Simulation summary

When K2MnF2Cl4 (I4/mmm) is calculated with HSE06, the volume is 24.0 Å3/atom.
When Ti6CO2 (P-31m) is calculated with r2SCAN, the mass per unit volume is 4.92 g/cc, the atomization energy per atom is 6.18 eV atom⁻¹ and the Fermi-level density of states is 0.621 per eV per atom.
When TiSCl (Pmmn) is calculated with r²SCAN+rVV10, the sliding barrier ΔE_slide is 5.42 meV Å⁻² and the sliding barrier ΔE_slide (larger value if there are two inequivalent gaps) is 5.42 meV Å⁻².
When MgZr2Al2 (P4/mbm) is calculated with r2SCAN, the first-neighbor distance r(Al–Al) is 2.52 Å, the shortest Zr–Al bond length is 2.82 Å and the shortest Mg–Al bond length is 2.91 Å.
When LaCo2Sn2 (C2/m) is calculated with r2SCAN, the density of states at the Fermi level with spin-orbit coupling is 0.52 per eV per atom.
We ran r²SCAN+rVV10 on hexagonal C(0001) on a Ba3Nb2O8(0001) substrate and found that its shortest interatomic distance across the interface is 3.21 Å and its dipole-induced potential shift at the interface is 0.12 eV.
When a hole trapped by its own lattice distortion in Cs5Nb2S4Cl9 (Immm) is calculated with r²SCAN+rVV10, the energy gain upon self-trapping is 0.40 eV, the level energy relative to the VBM (E − E_VBM) is 0.94 eV and the distortion energy E_dist is 0.54 eV.
We ran r²SCAN+rVV10 on Ag2In2TeS3 (C2) (at 300 K) and found that its κph ∥ a is 0.68 W/(m K), its lattice thermal conductivity along [010] is 0.49 W/(m K) and its phonon thermal conductivity parallel to c is 0.65 W/(m K).
When a (1 0 0)-oriented PbSe2 surface (Pa-3) (Se termination above Pb) is calculated with r²SCAN+rVV10, the surface relaxation Δz of the outer Se atoms (relative to the slab center, outward positive) is -0.19 Å.
When Na3Sc3NpSe8 (R-3m) is calculated with r²SCAN+rVV10, the net magnetic moment μ is 0.00 Bohr magnetons per atom.
When MoN2F4 (P-1) is calculated with r²SCAN+U+rVV10, the elastic constant C11 is 136 GPa, the elastic constant C12 is 16.2 GPa, the elastic constant C13 is 4.1 GPa, the elastic constant C22 is 24.4 GPa, the elastic constant C23 is 4.1 GPa and the elastic constant C33 is 16.1 GPa.
We ran r2SCAN on zircon-type TmPO4 and found that its volume is 11.5 Å3/atom. As measured, TmPO4 (I41/amd) has a volume of 11.62 Å³/atom (diffraction).
We ran PBEsol on CoRu2Cu (P4/mmm) (remark: doubtful) and found that its magnetocrystalline anisotropy energy (positive for an easy axis) is -0.030 meV per atom and its magnetocrystalline anisotropy constant K (K > 0 for an easy axis) is -0.392 MJ/m³.
We ran r2SCAN on HfZr2Pt (Imm2) and found that its enthalpy of formation is -0.51 eV atom⁻¹.
When LiCa2PuO6 (P21/c) is calculated with r2SCAN, the energy above the convex hull is 0.0 meV per atom, the atomization energy per atom is 5.42 eV atom⁻¹, the mass per unit volume is 5.65 g/cc and the spin-orbit-corrected formation energy per atom is -2.886 eV atom⁻¹.
When hole-type charge carriers in CaTi4O9 (P4/n) is calculated with HSE06 + SOC, the maximum PF/τ at 300 K is 18 ×10¹⁰ W/(m K² s), the maximum PF/τ at 600 K is 23 ×10¹⁰ W/(m K² s) and the maximum PF/τ at 900 K is 21 ×10¹⁰ W/(m K² s).
We ran r2SCAN on TiPtCuGa (F-43m) (remark: elastically unstable) and found that its mass per unit volume is 10.9 g/cc.
We ran r2SCAN on CsLiMoO4 (P63) and found that its shortest Mo–O bond length is 1.77 Å, its shortest Li–O bond length is 1.94 Å and its shortest Cs–O bond length is 3.09 Å.
When SrSbO2Cl (Cmcm) is calculated with r²SCAN+D3(BJ)-ATM, the total (electronic + ionic) dielectric constant is 11.0.
When C16H15BrN2OS2 (P-1) is calculated with r²SCAN+rVV10, the principal EFG component Vzz at the O site is 17.5 ×10²¹ V/m², the EFG asymmetry parameter η at the O site is 0.70, the abs(CQ) for O is 10.8 MHz, the highest-frequency O NQR line is 3.02 MHz, the principal EFG component Vzz at the Br site is 73.9 ×10²¹ V/m² and the EFG asymmetry parameter η at the Br site is 0.09.
When LiMnAs (P4/nmm) is calculated with r²SCAN+rVV10, the bulk modulus is 58 GPa.
We ran r2SCAN on Ba5Sr2Ca5 (C2/m) and found that its average volume of barium atoms by Bader partitioning is 50.1 Å^3, its average volume of strontium atoms by Bader partitioning is 41.8 Å^3 and its average volume of calcium atoms by Bader partitioning is 62.6 Å^3.
We ran r2SCAN on rock-salt YAs (Fm-3m) and found that its Im ε_inter at ħω = 0.5 eV is 0.78, its Im ε_inter at ħω = 0.75 eV is 0.20, its Im ε_inter at ħω = 1 eV is 5.0, its Im ε_inter at ħω = 1.25 eV is 9.9, its Im ε_inter at ħω = 1.5 eV is 13 and its Im ε_inter at ħω = 2 eV is 10.
When a (0 0 1)-oriented Fe2GeO5 surface (P-1) (2 O termination above Fe and O, from the bulk band edges) is calculated with HSE06, the surface EA is 4.94 eV.